DFT results

Calculations on lanthanum substituting for mercury in wurtzite-stannite Cu2HgSiS4 with r2SCAN with HSE06 band edges (remark: further charges may be stable) yield a (−/+) charge transition level above the VBM of 1.52 eV and a (−/+) charge transition level below the CBM of 0.12 eV. With r2SCAN with HSE06 band edges, we obtain for a film of Pd on AlP (001) (remark: this method failed a lab check: a barrier's change between two contacts on one III–V crystal; this method failed a lab check: a barrier's change between two nitrides or other such compounds on Si or Ge) an n-type barrier height of 0.867 eV and a p-type barrier height of 1.39 eV. Calculations on ZnAl8 [I4/mmm] with r²SCAN yield an ε_2 at 3 eV excluding the intraband (Drude) term of 7.8 and an ε_2 at 5 eV excluding the intraband (Drude) term of 1.4. With r²SCAN, we obtain for Sn2CdS3 [Cmmm] (Amm2 site ordering) a N(E) within ~0.4 eV of E_F of 0.115 states/eV per atom and an E − E(I4/mmm ordering) of 17.98 meV per atom. Calculations on Mo3CoB3 [Cmcm] with r²SCAN yield an average QTAIM atomic volume of Mo of 12.4 Å3, an average QTAIM atomic volume of Co of 10.0 Å3 and an average QTAIM atomic volume of B of 8.0 Å3. Calculations on BaSnO3 [R-3] with r²SCAN yield a ΔH_f of -2.35 eV per atom. Calculations on K2PuCl5 [Pnma] with r2SCAN+rVV10 yield a cell volume per atom of 26.8 Å³/atom. When it is measured, the volume is 27.54 Å³/atom (diffraction). Calculations on InV(PO4)2 [C2/m] with r2SCAN+U yield an elastic modulus c44 of 63.5 GPa, an elastic modulus c55 of 78.6 GPa, an elastic modulus c66 of 55.0 GPa, an elastic modulus c15 of 12.2 GPa, an elastic modulus c25 of 9.8 GPa and an elastic modulus c35 of 3.9 GPa.